Calculated properties

1. Hf₂Au₈Al in Immm: r²SCAN field gradient Vzz (Al) 3.94 ×10²¹ V/m², field gradient's asymmetry (Al) 0.31
2. Ga1.5Al0.5O3 in R-3c, random alloy: HSE06 theoretical band gap 5.23 eV [experiment: Ga1.5Al0.5O3 (alloy, monoclinic beta, C2/m): band gap 5.15 eV (film, XPS energy loss onset)]
3. C₁₄H₁₃NO₆ in P-1: r2SCAN+rVV10 formation energy -0.38 eV per atom
4. In₄SnS₇ in Pc: r2SCAN+rVV10 shear modulus 12.2 GPa, Young's modulus 31.6 GPa, Poisson ratio 0.30, density 4.03 g/cm³, hydrostatic bulk modulus 25.8 GPa, universal anisotropy index 0.79
5. DyPtGe₂ in Immm: r²SCAN elastic constant (C11) 203 GPa, elastic constant (C12) 62.5 GPa, elastic constant (C13) 101 GPa, elastic constant (C22) 256 GPa, elastic constant (C23) 77.1 GPa, elastic constant (C33) 186 GPa
6. Rb₃SBr in Pnma: r2SCAN+rVV10 nearest neighbours (Rb–S) 3.13 Å, nearest neighbours (Rb–Br) 3.44 Å
7. LaY3Sc4Sb4 in I4mm: SevenNet-l3i5 (machine-learned potential) formation energy -0.88 eV per atom
8. ThPa₄O₁₀ in R-3m: HSE06 sizes of the largest moments within atomic spheres (Pa) 0.79 μB
9. Sr₄AuSb₂ in R-3m: r2SCAN+rVV10 electrons per atom (filled shells, Au 5d) 9.9, band centre from the Fermi level (filled shells, Au 5d) -4.99 eV, electrons per atom (filled shells, Sb 5s) 1.8, band centre from the Fermi level (filled shells, Sb 5s) -9.63 eV, electrons per atom (filled shells, Sb 5p) 4.8, band centre from the Fermi level (filled shells, Sb 5p) -2.66 eV
10. Li₄Ga₃Si₃O₁₂Br in P-43n: r2SCAN+SOC valence spin splitting 0.00 meV, conduction spin splitting 0.00 meV
11. CaCuSn₃ in Cmmm, (131) surface plane, top layer CuSn₃, then 2 Ca: r²SCAN work function 3.98 eV
12. Cs₂MgU₂Te₆ in C2/m: r2SCAN+rVV10 band centre from the Fermi level (filled shells, Te 5s) -10.63 eV, electrons per atom (filled shells, Te 5p) 4.6, band centre from the Fermi level (filled shells, Te 5p) -2.12 eV
13. ZnBeSe2 in I-42d: r²SCAN lattice thermal conductivity in its best direction at 300 K by the Boltzmann equation in r2SCAN 18.13 W/(m K)
14. perovskite manganese metastannate in Pnma: r2SCAN+U shear modulus 83.5 GPa, Young's modulus 217 GPa, Poisson ratio 0.30, density 6.41 g/cm³, hydrostatic bulk modulus 181 GPa, universal anisotropy index 0.05 [experiment: bulk modulus 196 GPa (perovskite, powder, isothermal, high-pressure phase, extrapolated to zero pressure, K' assumed 4, diamond anvil cell XRD)]
15. Mg₂Cr₃TiS₈ in R-3m: r²SCAN isochoric specific heat at 298 K 0.603 J/(g K)
16. Pt5AuP in P4/mmm: r²SCAN (remark: metallic, and in good metals electrons carry most of the heat) bulk over shear modulus 4.48, longitudinal sound speed 4.04 km/s, transverse sound speed 1.68 km/s, mean sound speed 1.90 km/s, Debye temperature 226 K, minimum lattice thermal conductivity 0.66 W/(m K)
17. Fm-3m PbSe(110) on Pnma YScO3(100): r2SCAN+rVV10 work of separation 0.73 J/m², shortest distance across 2.33 Å, interface dipole 0.30 eV
18. Mn₄SnTe₈ in R-3m: r2SCAN+rVV10 log moment slope with log volume 0.35, hydrostatic bulk modulus 28.2 GPa
19. TaRhCoZn in I-4m2: r2SCAN-L volume 13.8 Å³ per atom
20. Y₃Al₅O₁₂ garnet, vacant O site: DD-RSH-CAM (remark: further charges may be stable) emission width at 300 K (hole capture at charge +1) 0.89 eV
21. LuBi₂O₄Br in P4/mmm: HSE06 theoretical band gap 2.38 eV
22. LaDy3S6 in P21/m, at 300 K: r²SCAN median free path (heat carriers) 39 nm, median speed (heat carriers) 2.2 km/s, median lifetime (heat carriers) 19 ps
23. LuMg (100)/4H silicon carbide (11-20) junction: r2SCAN+rVV10 (remark: this method failed a lab check: work of separation) work of separation 3.66 J/m²
24. Al₂TeSe₂ in I4₁md: r2SCAN+rVV10 and r2SCAN largest longitudinal e 0.10 C/m², largest longitudinal d 1.9 pC/N, largest shear d 3.8 pC/N, size of hydrostatic d 1.6 pC/N, largest longitudinal g 31.8 mV m/N, largest thickness coupling k2 0.3 %
25. P-3m1 CaMg2As2(0001) on P63/mmc MoSe2(0001): r2SCAN+rVV10 work of separation 0.420 J/m², shortest distance across 2.93 Å, interface dipole -0.350 eV
26. Mg₃HgTe₄ in P-43m: r2SCAN and r2SCAN+rVV10 largest Pockels coefficient 7.37 pm/V, largest n3r 116 pm/V, largest n3r over the permittivity along the field 11.7 pm/V, refractive index 2.508
27. amorphous Si15Ge5Se80: r2SCAN+rVV10 (remark: a learned potential made the glass; this method failed its lab check; its conductivities tend to be low) Allen-Feldman thermal conductivity at 300 K 0.124 W/(m K), thermal diffusivity at 300 K 0.101 mm²/s
28. C₁₅H₁₃Br₂ClN₂O₃ in P-1: r2SCAN+rVV10 energy above hull 316 meV/atom, cohesive energy 4.85 eV/atom, density 1.96 g/cm³
29. Y2S2Se in Immm, +2.25% shear strain between [010] and [100]: HSE06 theoretical band gap 2.77 eV
30. moskvinite KNa₂YSi₆O₁₅, H at an interstitial site: HSE06 transition level above valence band (+1/-1) 4.63 eV, transition level below conduction band (+1/-1) 2.08 eV
31. Zr2SiAsSe2 in P-4m2: r2SCAN+rVV10 bulk modulus 109 GPa
32. Pt3Ag2 in R-3m: r²SCAN unscreened plasma energy of free electrons 6.85 eV, least unscreened plasma energy over polarisations 4.67 eV, lowest plasmon 23.92 eV, plasmonic quality −ε1/ε2 at 633 nm 0.83, sunlight absorbed by an opaque piece 28 %, daylight through a 10 nm film 28 %